When the dilute limit of Si doping in rock-salt ZrC (Fm3̄m) is calculated with r2SCAN meta-GGA (remark: it replaces C), the heat of solution at saturation is 2.59 eV, the change of volume is 11.9 Å³ per solute atom and the strongest binding with a neighbouring vacancy is 0.08 eV. We ran r2SCAN meta-GGA on UNiSb₂ (P4/nmm) and found that its interband ε2 (0.5 eV) is 61, its interband ε2 (0.75 eV) is 45, its interband ε2 (1 eV) is 45, its interband ε2 (1.25 eV) is 33, its interband ε2 (1.5 eV) is 24 and its interband ε2 (2 eV) is 14. We ran r2SCAN+U on SrFeSbO₅ (C2/c) and found that its log moment slope with log volume is 0.01 and its hydrostatic bulk modulus is 96.1 GPa. We ran r2SCAN meta-GGA on Pt3AuB (C2/m) and found that its field gradient's asymmetry (B) is 0.37. We ran r2SCAN meta-GGA on V₆CrMn (Amm2) and found that its magnetisation is 0.19 T and its spin polarisation at Fermi level is -9 %. We ran r2SCAN meta-GGA on Ca₄SiP₄ (P4₂/nmc) (evaluated at temperature T = 600 K) and found that its lattice thermal conductivity (a) is 2.6 W/(m K), its lattice thermal conductivity (b) is 2.6 W/(m K) and its lattice thermal conductivity (c) is 2.0 W/(m K). When SrAg(SeO₃)₂ (C2/c) (evaluated at temperature T = 600 K) is calculated with r2SCAN meta-GGA, the lattice thermal conductivity (a) is 0.84 W/(m K), the lattice thermal conductivity (b) is 1.5 W/(m K) and the lattice thermal conductivity (c) is 1.3 W/(m K). Experiment gives NaNbO3 (Pbcm) a smallest direct gap of 4.45 eV (295 K, spectroscopic ellipsometry). When NaNbO₃ (P4mm) is calculated with HSE06 hybrid DFT, the calculated smallest direct gap is 4.080 eV and the median energy of the optical transitions is 7.951 eV. We ran r2SCAN+rVV10 on a TiW(111) (Fd3̄m) [bcc (111)]/KNdTe₂(0001) (R3̄m) junction and found that its shortest distance across is 2.93 Å and its interface dipole is 2.55 eV. When CaLa₄Y₃Te₈ (R3̄m) is calculated with r2SCAN+rVV10, the width of hyperbolic range is 0.00 eV and the mean interband ε2 from 800 to 2500 nm is 3.7. We ran r2SCAN0 on SrThBr₆ (R3̄) and found that its calculated band gap is 6.6 eV. When Ca2PtRhO6 (C2/m) (at 300 K) is calculated with r2SCAN meta-GGA, the lattice thermal conductivity within one 100 nm grain (a) is 5.7 W/(m K), the lattice thermal conductivity within one 100 nm grain (b) is 24 W/(m K) and the lattice thermal conductivity within one 100 nm grain (c) is 8.6 W/(m K). We ran LAK on Sr4As2BrI (R-3m) and found that its calculated smallest direct gap is 2.037 eV. When the C vacancy in rhombohedral Al₄C₃ (R3̄m) (6c site (0, 0, 0.22)) is calculated with r2SCAN with HSE06 band edges (remark: further charges may be stable), the transition level above valence band (+2/+1) is 1.57 eV, the transition level below conduction band (+2/+1) is 0.59 eV, the transition level above valence band (+1/0) is 1.95 eV and the transition level below conduction band (+1/0) is 0.20 eV. In the lab, MgSe (Fm-3m) shows a formation enthalpy of -272 kJ/mol (NaCl type (B1), 298 K). We ran MS-PBEl on rock-salt MgSe (Fm3̄m) and found that its energy of formation is -1.3 eV per atom. We ran r2SCAN meta-GGA on NaTm(SO₄)₂ (P2₁/m) (evaluated at temperature T = 300 K) and found that its frequency below which heat is carried (50%) is 49 cm-1 and its frequency below which heat is carried (90%) is 225 cm-1.